compound, symmetry, experiment, method, result
hexagonal Ta5S8, #194, -, DFT-r2SCAN, density 8.05 g/cm³; energy above competing phases -8 meV/atom; cohesive energy 6.12 eV/atom; states at Fermi level 0.35 per eV per atom
tetragonal Al4AgSr2Ge3, #115, -, DFT-r2SCAN, absorption of a small sphere in water (400 to 700 nm) 14 μm²/μm³; absorption of a small sphere in water (700 to 1350 nm) 4.7 μm²/μm³
monoclinic Cu2LiF5, #15, -, DFT-r2SCAN, density 4.40 g/cm³; energy above competing phases 52 meV/atom; cohesive energy 3.84 eV/atom
hexagonal AgMg15, #187, -, DFT-r2SCAN, volume 21.8 Å³/atom
triclinic LaFeO4, #2, -, r2SCAN+U, bulk over shear modulus 2.53; longitudinal sound speed 5.61 km/s; transverse sound speed 2.86 km/s; mean sound speed 3.20 km/s; Debye temperature 405 K; minimum lattice thermal conductivity 1.1 W/(m K)
cubic Nb2Lu2O7, #227, -, DFT-r2SCAN, interband ε2 (0.5 eV) 3.0; interband ε2 (0.75 eV) 4.0; interband ε2 (1 eV) 2.5; interband ε2 (1.25 eV) 2.0; interband ε2 (1.5 eV) 1.8; interband ε2 (2 eV) 2.2
monoclinic Fe2CaGe2, #12, -, DFT-r2SCAN, calculated band gap 0.00 eV
trigonal Zr2HfBa3O9, #164, -, DFT-r2SCAN, energy above hull 0.0 meV/atom; cohesive energy 6.91 eV/atom; density 6.87 g/cm³; formation energy with spin-orbit coupling -3.615 eV/atom
tetragonal InSbS2, #123, -, RPA@r2SCAN, formation energy -0.28 eV/atom
La4SiAsSe2, P2/m, -, r2SCAN+rVV10, shear modulus 40.3 GPa; Young's modulus 101 GPa; Poisson ratio 0.25; density 5.80 g/cm³; hydrostatic bulk modulus 68.8 GPa; universal anisotropy index 1.2
hexagonal close-packed Xe, -, "Xe (fcc, Fm-3m): density 3560 kg/m³, bulk modulus 3.6 GPa (low temperature)", r2SCAN+rVV10, shear modulus 2.8 GPa; Young's modulus 6.9 GPa; Poisson ratio 0.23; density 3.81 g/cm³; hydrostatic bulk modulus 4.2 GPa; universal anisotropy index 0.22
α-TeO2, P41212, volume 14.70 Å³/atom (diffraction), r2SCAN+rVV10, volume 14.6 Å³/atom